Laboratory data

According to lab measurements, Na2SeO4 (Fddd, 56 atoms per cell, diffraction) has a conventional cell volume of 780.4 Å³.

According to lab measurements, RbAg2As3Se6 (P21/c, Z = 4, diffraction) has a conventional cell volume of 1294 Å³.

In the laboratory, Cu3SnS4 (kuramite, I-42m, 16 atoms per cell) shows a conventional cell volume of 318.7 Å³.

According to lab measurements, H3C2S2 (P21/c, Z = 4, 293 K, diffraction) has a conventional cell volume of 377.1 Å³.

In the laboratory, Cs3Ga2F9 (P63cm, Z = 6, diffraction) shows a conventional cell volume of 1531 Å³.

In the laboratory, CH3NOSi (Pnma, 28 atoms per cell, single crystal, 138 K, single-crystal X-ray diffraction) shows a conventional cell volume of 368.5 Å³.

In the laboratory, H4C5INO (Pna21, 48 atoms per cell, 100 K, diffraction) shows a conventional cell volume of 628.6 Å³.

In the laboratory, AgC2O5N2H5 (P21, 60 atoms per cell, 150 K, diffraction) shows a conventional cell volume of 569.1 Å³.